First-principles data

With DFT (r2SCAN), we obtain for Ni3Sn4 with 6 of 12 Sn atoms replaced by Al (remark: it fails the test of stability) a volume change on forming from the elements of -6.10 %, a heat of formation of -0.313 eV/atom and an energy above competing phases of 0.16 eV/atom.
Calculations on Ca2GaGeAs (P21/m) with r2SCAN+rVV10 yield an energy above hull of 110 meV/atom, a cohesive energy of 3.74 eV/atom, a states at Fermi level of 0.02 per eV per atom, an unenhanced Sommerfeld coefficient of 0.25 mJ/(mol K²) and a density of 3.87 g/cm³.
Calculations on BaLa2Te3 (P-3m1) with r2SCAN+rVV10 yield an energy above hull of 15 meV/atom, a cohesive energy of 4.95 eV/atom, a states at Fermi level of 0.47 per eV per atom, an unenhanced Sommerfeld coefficient of 6.60 mJ/(mol K²), a density of 6.07 g/cm³ and a formation energy with spin-orbit coupling of -1.912 eV/atom.
Calculations on LaMoO4F (C2/m) with DFT (r2SCAN) yield an isochoric heat capacity (50 K) of 38.5 J/(mol K), an isochoric heat capacity (100 K) of 77.0 J/(mol K), an isochoric heat capacity (200 K) of 118.3 J/(mol K), an isochoric heat capacity (298 K) of 137.2 J/(mol K), an isochoric heat capacity (600 K) of 161.0 J/(mol K) and an isochoric heat capacity (1000 K) of 169.4 J/(mol K).
With PBEsol, harmonic, we obtain for FeZn2 (Cmcm) a ratio of the lowest phonon gap's upper edge to its lower (1 if there is no gap) by PBEsol of 1, a zero-point energy by PBEsol of 31.6 meV per atom and a vibrational entropy at 298 K by PBEsol of 96.6 J/(mol K).
Calculations on TiSnPtTe6 (R3) with PBEsol+DMFT yield an electronic heat capacity coefficient γ of 17.514 mJ/(mol K²).
With DFT (r2SCAN), we obtain for ZrTa3 (Cmmm) an energy above hull of 106 meV/atom, a cohesive energy of 7.29 eV/atom, a states at Fermi level of 1.39 per eV per atom, an unenhanced Sommerfeld coefficient of 13.12 mJ/(mol K²), a density of 13.77 g/cm³ and a formation energy with spin-orbit coupling of 0.095 eV/atom.
Measurements on WP2 (Cmc21) find a Sommerfeld coefficient of 1.5 mJ/(mol K²) (at low temperatures, by heat capacity, on single crystals). Calculations on α-WP2 with PBEsol with spin–orbit coupling yield an electron phonon coupling lambda of 0.32, a three lowest branches share of lambda of 29 %, a superconducting temperature of 0.00 K, a superconducting temperature anisotropic of 0.00 K, a Sommerfeld coefficient with phonon enhancement of 2.3 mJ/(K² mol of formula units) and a states of both spins at Fermi level of 0.24 per eV per atom.
With r2SCAN, harmonic, at constant volume, we obtain for Lu2O2(SO4) (C2/c) a harmonic heat capacity at 298 K by r2SCAN of 155.7 J/(mol K).
Calculations on LiScPdAl (F-43m) with DFT (r2SCAN) yield an energy above hull of 0.0 meV/atom, a cohesive energy of 4.00 eV/atom, a states at Fermi level of 0.74 per eV per atom, an unenhanced Sommerfeld coefficient of 6.96 mJ/(mol K²) and a density of 4.81 g/cm³.
Calculations on FeNiCu (P4/nmm) with DFT (r2SCAN) yield an energy above hull of 74 meV/atom, a cohesive energy of 4.40 eV/atom, a states at Fermi level of 0.77 per eV per atom, an unenhanced Sommerfeld coefficient of 5.43 mJ/(mol K²) and a density of 8.76 g/cm³.
With DFT (r2SCAN), we obtain for In6Sn5 (C2/m) a cohesive energy of 2.72 eV/atom, a states at Fermi level of 0.45 per eV per atom, an unenhanced Sommerfeld coefficient of 11.7 mJ/(mol K²), a density of 7.02 g/cm³ and a formation energy with spin-orbit coupling of 0.073 eV/atom.
Calculations on Mg2TiIn4 (I4/mmm) with DFT (r2SCAN) yield an energy above hull of 22 meV/atom, a cohesive energy of 2.70 eV/atom, a states at Fermi level of 0.28 per eV per atom, an unenhanced Sommerfeld coefficient of 4.62 mJ/(mol K²) and a density of 5.80 g/cm³.
Calculations on Ca3Ag9In2 (Immm) with DFT (r2SCAN) yield an energy above hull of 43 meV/atom, a cohesive energy of 2.86 eV/atom, a states at Fermi level of 0.38 per eV per atom, an unenhanced Sommerfeld coefficient of 12.6 mJ/(mol K²) and a density of 7.11 g/cm³.
Calculations on Zr2Pd9Bi (P4/mmm) with DFT (r2SCAN) yield an energy above hull of 9 meV/atom, a cohesive energy of 4.85 eV/atom, a states at Fermi level of 0.32 per eV per atom, an unenhanced Sommerfeld coefficient of 9.0 mJ/(mol K²), a density of 11.37 g/cm³ and a formation energy with spin-orbit coupling of -0.622 eV/atom.
Calculations on TiNiPdIn (F-43m) with DFT (r2SCAN) yield an energy above hull of 72 meV/atom, a cohesive energy of 4.42 eV/atom, a states at Fermi level of 0.86 per eV per atom, an unenhanced Sommerfeld coefficient of 8.08 mJ/(mol K²) and a density of 8.91 g/cm³.